amorphous Si86Ti14 oxide by r2SCAN+rVV10 (remark: a learned potential made the glass; the cells have voids) => average Born effective charge of O -1.71 e, average Born effective charge of Si 3.35 e, average Born effective charge of Ti 3.69 e
Mn11Pd21 (P4/mmm), at 300 K by DFT (r2SCAN) => median phonon mean free path for heat conduction 16 nm, thermal-conductivity-weighted median phonon group velocity 2.6 km s⁻¹, median lifetime of heat-carrying phonons 5.5 ps
Y2AgGe2 (P4/mbm) by DFT (r2SCAN) => density of electronic states at εF 0.48 per eV per atom
HfSe (P-6m2) by DFT (r2SCAN) => solar absorptivity of the opaque material 53 %, VLT (10 nm film) 26 %, spectral width of the hyperbolic regime 0.00 eV, mean ε2 over 800–2500 nm (interband only, no Drude term) 16
SrGdCuSe2S (Cmcm) by DFT (r2SCAN) => spacing between the uppermost valence band and the next one of like spin 0.00 eV
RbK5I6 (C2/m) by r2SCAN+rVV10 => average QTAIM charge of Rb 0.81 e, average QTAIM charge of K 0.83 e, average QTAIM charge of I -0.83 e
Na2(NH3)2B12H12 (P-3m1), holes by r2SCAN + SOC (remark: The holes are so heavy that they may hop rather than move in bands, which the calculation assumes) => maximum power factor per unit relaxation time (PF/τ) at 300 K 22 ×10¹⁰ W/(m K² s), maximum power factor per unit relaxation time (PF/τ) at 600 K 22 ×10¹⁰ W/(m K² s), maximum power factor per unit relaxation time (PF/τ) at 900 K 20 ×10¹⁰ W/(m K² s)
(001) Ru2Si surface (C2/m), 16.2 Å film by hybrid DFT (HSE06) => density of states N(E) averaged over approximately EF ± 0.2 eV 0.424 states/eV per atom
SnSe2 (R3m) by optPBE-vdW => V/N 26.0 Å3/atom; vs experiment: SnSe2 (P-3m1): volume = 25.74 Å³/atom (diffraction)
Se88In12 glass by r2SCAN with HSE06's shift => n(1550 nm) 2.811
chalcopyrite ZnSiSb2 by r2SCAN+rVV10 => bulk modulus under hydrostatic loading 59.7 GPa
(11-3) double perovskite La2ZnIrO6 surface, outermost layer O, subsurface 3 O by DFT (r2SCAN) => specific surface energy 1.30 J/m²